First-principles data

According to DD-r2SCANH with spin-orbit coupling, silver zirconium chloride (Ag2ZrCl6) (No. 162) has a calculated energy gap of 4.45 eV. According to DFT-r2SCAN, intermetallic LaRuGa (No. 129) (at the lattice parameters of LaRuSi) has a calculated energy gap of 0.00 eV. At the DFT-HSE06 level, Nb2TiON4 (No. 36) shows a calculated energy gap of 1.82 eV. At the DFT-HSE06 level, YHO (No. 62) shows a calculated energy gap of 3.98 eV. Experimentally, YHO (fcc) has an optical gap of 3.6 eV (film, direct allowed transitions, approximate value). At the AM05 level, ordered Zr0.5Hf0.5O2 (No. 13) shows a calculated energy gap of 4.10 eV. According to r2SCAN+rVV10, AlGeS3 (R-3) has a calculated energy gap of 2.24 eV. According to DFT-PBEsol, trigonal Mg3Sb2 (under 4 GPa) (remark: doubtful: the gap is so narrow that the bands may be crossed or inverted) has a calculated energy gap of 0.04 eV. Measurements on Mg3Sb2 (α, P-3m1) at ambient pressure find a band gap of 0.82 eV (298 K). At the r2SCAN+rVV10 level, calcium bismuth iodide (CaBiI) (No. 11) shows a calculated energy gap of 0.00 eV. According to DFT-HSE06, SrY2Si3O10 (P4/mmm) has a calculated energy gap of 4.70 eV. At the r2SCAN+rVV10 level, SrZnOSe (R3m) shows a calculated energy gap of 2.57 eV. According to DFT-HSE06, Na2CsBP2 (No. 139) has a calculated energy gap of 2.69 eV. According to DFT-r2SCAN, intermetallic ZrOsSn (No. 189) has a calculated energy gap of 0.00 eV. At the AM05 level, the (10-10) facet of NbZr2C2N (No. 164) (film thickness 8.4 Å) shows a calculated energy gap of 0.00 eV. At the DFT-HSE06 level, BaPtH6 (R-3m) shows a calculated energy gap of 3.71 eV. At the HSE06@PBE level, spinel MgRh2O4 (Fd-3m) shows a calculated energy gap of 2.99 eV. At the DFT-HSE06 level, barium calcium bismuth oxide (Ba2CaBiO6) (No. 225) shows a calculated energy gap of 0.00 eV. According to GW (G0W0 from PBE), cesium calcium hydride (CsCaH3) (No. 221) has a calculated energy gap of 5.54 eV. According to GW (G0W0 from PBEsol), ordered Al0.75In0.25P (No. 215) has a calculated energy gap of 2.26 eV. According to r2SCAN+rVV10, lithium aluminum carbide (LiAlC) (No. 186) has a calculated energy gap of 2.08 eV. According to r2SCAN+rVV10, intermetallic ScIn3 (No. 221) (at the lattice parameters of LaIn3) has a calculated energy gap of 0.00 eV. At the DFT-r2SCAN level, cesium calcium fluoride (Cs3CaF5) (No. 71) shows a calculated energy gap of 6.42 eV. According to DFT-HSE06, AlB3N4 (No. 215) has a calculated energy gap of 4.94 eV. According to DFT-HSE06, AcSbTe (Pnma) has a calculated energy gap of 0.00 eV. According to DFT-HSE06, radium yttrium bismuth oxide (Ra2YBiO6) (No. 225) has a calculated energy gap of 3.65 eV. According to DFT-HSE06, TiOF2 (No. 99) has a calculated energy gap of 4.84 eV. When TiOF2 (cubic, Pm-3m) is measured, the band gap is 2.97 eV (powder, UV-Vis diffuse reflectance). According to DFT-PBEsol, alpha-GaAgO2 has a calculated energy gap of 0.65 eV. As measured, it has a band gap of 2.38 eV (α, delafossite). According to GW (G0W0 from PBEsol), NaCl-type CaSe has a calculated energy gap of 3.52 eV. Experiment gives it a band gap of 3.85 eV (NaCl type, single crystal, 2 K, indirect, X conduction band to Gamma valence band). At the r2SCAN+rVV10 level, Zr3Mg7As4Se6 (No. 166) shows a calculated energy gap of 0.00 eV. According to DFT-HSE06, wurtzite GaN (P63mc) has a calculated energy gap of 3.20 eV. As measured, it has a band gap of 3.4 eV (wurtzite, optical). According to DFT-r2SCAN, lithium europium germanide (LiEu2Ge3) (No. 12) has a calculated energy gap of 0.00 eV. At the PBE0 level, ordered Sn0.5Ge0.5HfO4 (No. 35) shows a calculated energy gap of 4.74 eV. According to r2SCAN+rVV10, SrRuH8 (P21/m) has a calculated energy gap of 3.02 eV.